First-principles data

Within r²SCAN, the (110) surface of CrZr3N6 (space group Cmc21) (no spin) is found to have a surface energy per unit area of 1.2 J m-2.
Within r²SCAN, magnesite (MgCO3) (remark: without LO-TO splitting) is found to have a top zone-centre optical mode of 1458 cm-1. In experiments on it, the highest zone-centre phonon is 1446 cm⁻¹ (single crystal, Raman).
Y6CS5 (space group C2/m) was studied in r²SCAN, where its electron occupation of the 4d subshell per yttrium atom equals 2.1, its electron occupation of the 2p subshell per carbon atom equals 3.4, its mean energy of the filled carbon 2p states measured from the Fermi level equals -2.67 eV, its electron occupation of the 3p subshell per sulfur atom equals 4.7 and its mean energy of the filled sulfur 3p states measured from the Fermi level equals -5.32 eV.
NaLi2MnH6 (space group R3, no. 146) was studied in r²SCAN, where its energy above hull (E_hull) equals 44 meV atom⁻¹, its crystal binding energy relative to isolated atoms equals 2.38 eV atom⁻¹ and its D_calc equals 1.80 g cm⁻³.
Within HSE06, BaTa2O3(PO4)2 (space group R-3c) is found to have a calculated direct gap Eg^dir of 4.97 eV, a D_calc of 5.42 g cm⁻³ and an E_hull (compound itself excluded from the hull) of -7 meV atom⁻¹.
Hg4S3Se (space group P3m1, no. 156) was studied in PBEsol, where its G_Hill equals 15.29 GPa, its polycrystalline Young's modulus (Hill) equals 42.12 GPa, its C11 equals 79.09 GPa, its C12 equals 50.17 GPa, its C13 equals 41.68 GPa and its C33 equals 90.57 GPa.
NaAg3ZrSe4 (space group P-43m, no. 215) (+2% (111) biaxial strain, out-of-plane dimension fixed) was studied in PBEsol, where its elastic strain energy equals 4.928 meV atom⁻¹ and its avg. in-plane stress (+ = tension) equals 1.413 GPa.
A V_O center in monoclinic AlNbO4 (Wyckoff site 4i, x = 0.14, y = 0, z = 0.03) was studied in r2SCAN with HSE06 band edges, where its ZPL (h⁺ capture at q = +1) equals 3.87 eV, its relaxation energy for hole capture in charge state +1 equals 1.53 eV, its mean phonon energy Eph for capture of a hole by the +1 charge state equals 54 meV, its lower bound on the Huang–Rhys factor S for hole capture in charge state +1 equals 28.1 and its photoluminescence peak energy for radiative recombination of a valence-band hole with the defect in charge state +1 equals 2.34 eV.
Within r²SCAN, Tl2OsF6 (space group P-3m1, no. 164) is found to have a magnetization M of 0.0 μ_B/atom.
Within r2SCAN+rVV10, a film of Pnma PtSi(101) on Pnma Sn2S3(101) is found to have a smallest cross-interface atomic separation of 2.52 angstrom and an interface dipole (ID) of 0.65 eV.
PNF2 (space group Cmc21, no. 36) was studied in PBEsol+D3(BJ), where its calculated largest gap near EF equals 5.817 eV and its calculated E_LUMO − E_HOMO equals 5.817 eV.
NbVSi4 (space group P2, no. 3) was studied in r²SCAN, where its stiffness coefficient c44 equals 140 GPa, its stiffness coefficient c55 equals 158 GPa, its stiffness coefficient c66 equals 144 GPa, its stiffness coefficient c15 equals -4.0 GPa, its stiffness coefficient c25 equals 1.5 GPa and its stiffness coefficient c35 equals -0.9 GPa.
Sm3NiSi2 (space group Pnma) was studied in PBEsol, where its shear modulus μ equals 38 GPa and its Young's modulus equals 97 GPa.
La5As4Se (space group I4/mmm, no. 139) was studied in r2SCAN+rVV10, where its average volume per atom equals 29 A^3/atom.
a (001)-oriented CrB-type NiB surface (film thickness 10.4 Å) was studied in r2SCAN+rVV10 (remark: doubtful: it includes the strain energy of another functional's geometry), where its surface energy per unit area equals 3.0 J m-2.
Within r2SCAN with HSE06 band edges, a C_N center in Zn4P6ON12 (space group I-43m, no. 217) is found to have a (+1/0) CTL above the VBM of 0.56 eV, a (+1/0) CTL below the CBM of 4.08 eV, a (0/-1) CTL above the VBM of 2.47 eV and a (0/-1) CTL below the CBM of 2.17 eV.